First-principles data

According to PBEsol+D3(BJ), wurtzite boron phosphide has a volume of 11.5 A^3/atom. Experiment gives BP (F-43m) a volume of 11.77 Å³/atom (diffraction).